[DFT-r2SCAN] CoHfGe (#62), biaxial ε_∥ = -2.4%, (001) plane: distance from cobalt to the furthest atom in its first coordination sphere = 2.483 angstrom, out-of-plane strain ε_⊥ for the (001) orientation = 2.368 %
[r2SCAN+SOC] BaSb2B4O12 (#15), electron transport: thermoelectric power at 900 K and a carrier density of 1e+18 cm⁻³ = -595 μV/K, thermoelectric power at 900 K and a carrier density of 1e+19 cm⁻³ = -398 μV/K, thermoelectric power at 900 K and a carrier density of 1e+20 cm⁻³ = -209 μV/K, thermoelectric power at 900 K and a carrier density of 1e+21 cm⁻³ = -56 μV/K
[DFT-r2SCAN] Ru2LaGe2 (#139), neutral v_La, La-rich regime: E_form = 4.91 eV
[DFT-PBEsol] Cd4MgZnSe5Te (Cm), -1% biaxial strain in the (001) plane: volume = 27.6 Å^3/atom
[DFT-r2SCAN] CuFe2MnN (#123): volume = 11.3 Å^3/atom
[DFT-r2SCAN] Zn4Au3Pt2 (#12): ΔE_f = -0.35 eV/atom
[DFT-r2SCAN] Ir3MgP2 (#12): plasma frequency = 2.91 eV, rms electron group velocity at E_F = 4.52 ×10⁵ m/s, electrical resistivity times electron MFP = 27.6 ×10⁻¹⁶ Ω m², lowest Drude plasma frequency = 1.66 eV, max. plasma freq. = 3.39 eV, resistivity scaling figure of merit ρλ for the best axis = 19.8 ×10⁻¹⁶ Ω m²
[DFT-HSE06] VFeO4 (#12): calculated lowest direct bandgap = 3.05 eV; vs measured: VFeO4 (P-1): optical gap 2.1 eV
[r2SCAN with HSE06 band edges] ZnCN2 (#122), Cr_Zn: (+2/+1) double donor level above the valence band = 0.33 eV, (+2/+1) double donor level below the conduction band = 4.57 eV, (+1/0) donor level above the valence band = 2.07 eV, (+1/0) donor level below the conduction band = 2.83 eV, (0/-1) acceptor level above the valence band = 3.76 eV, (0/-1) acceptor level below the conduction band = 1.14 eV
[DFT-r2SCAN] ZrTiIn2 (P4/mmm): In 5p orbital occupancy per atom = 2.4, band center ε_5p − E_F of occupied In states = -3.10 eV
[DFT-r2SCAN] Bi3Sc6As2Te (#12): worst-axis resistivity scaling figure of merit ρ_0 × λ = 38.9 ×10⁻¹⁶ Ω m²
[r2SCAN+rVV10 with HSE06 band edges] InGa3As4 (P-43m), In vacancy (remark: further charges may be stable): number of unpaired electrons in the +1 charge state = 0.00, number of unpaired electrons in the -1 charge state = 2, number of unpaired electrons in the -2 charge state = 1, number of unpaired electrons in the -3 charge state = 0.00
[r2SCAN+rVV10] Mg30SiTe32 (#8): volume = 33.4 Å^3/atom
[DFT-PBEsol] Pb4FeS2Te3 (#107): density of electronic states g(E) within roughly 0.2 eV on either side of the Fermi level = 0.653 states/eV per atom, near-E_F spin polarization = -88.61 %, max. atomic spin moment m_s = 3.269 Bohr magnetons
[DFT-r2SCAN] Al8Pd3Y3 (#71): wavelength of the dip in R(λ) = 460 nm, reflectance at the dip minimum = 52 %
[DFT-r2SCAN] Sn3Ga2 (#167): optical absorption per unit volume of a small spherical particle in water between 400 and 700 nm = 5.5 μm²/μm³, optical absorption per unit volume of a small spherical particle in water between 700 and 1350 nm = 1.6 μm²/μm³
[DFT-r2SCAN] GdCd4O10B3 (#8): switching energy barrier ΔE (upper limit) = 326 meV/atom, upper bound on the ideal switching field = 206 MV/cm, energy of the nonpolar reference structure relative to the polar phase = 326 meV/atom
[r2SCAN+rVV10] RuO2(110) covered by CoGa(110): work of interfacial separation = 1.86 J/m^2, minimum interfacial distance = 1.88 angstrom, contact potential difference Φ(CoGa) − Φ(RuO2) = -0.511 eV
[rMS-RPBEl] CuTe (#136) (remark: doubtful: it includes the strain energy of another functional's geometry): ΔE_f = 0.01 eV/atom; vs measured: CuTe (Pmmn): formation enthalpy -23.5 kJ/mol, or -0.122 eV per atom (at 298 K, from the electromotive force of cells)
[DFT-r2SCAN] Pd4Mg3As (#166): bulk elastic modulus = 114 GPa
[DFT-r2SCAN] M-TaYO4 (0 1 0) surface, 2 O termination above Y: displacement of surface oxygen atoms away from the middle of the slab = -0.02 angstrom
[DFT-PBEsol] Ca2Mg2TaNbN6 (P1), 2 + 2 superlattice: electron effective mass m* = 0.57 m0
[r2SCAN+rVV10] CdZnSn2Sb4 (I-4), at 600 K: phononic part of the thermal conductivity = 3.0 W/(m·K), lattice thermal conductivity κ_l in the absence of isotopic disorder = 3.0 W/(m·K), κ_L at 100 nm grain size = 1.7 W/(m·K), phonon thermal diffusivity = 2.4 mm²/s, constant-volume heat capacity = 1.26 MJ/(m³ K), anharmonic phonon linewidth as a percentage of phonon frequency (weighted by heat capacity) = 2.9
[DFT-HSE06] In2MgGeO6 (#146), neutral Mg_In (site 1 of 2), 40 atoms/cell: calculated maximum gap around the Fermi energy = 3.509 eV, calculated gap between the highest occupied and lowest unoccupied levels = 0.000 eV, net spin magnetisation per cell = 1 Bohr magnetons, max. atomic spin moment m_s = 0.139 Bohr magnetons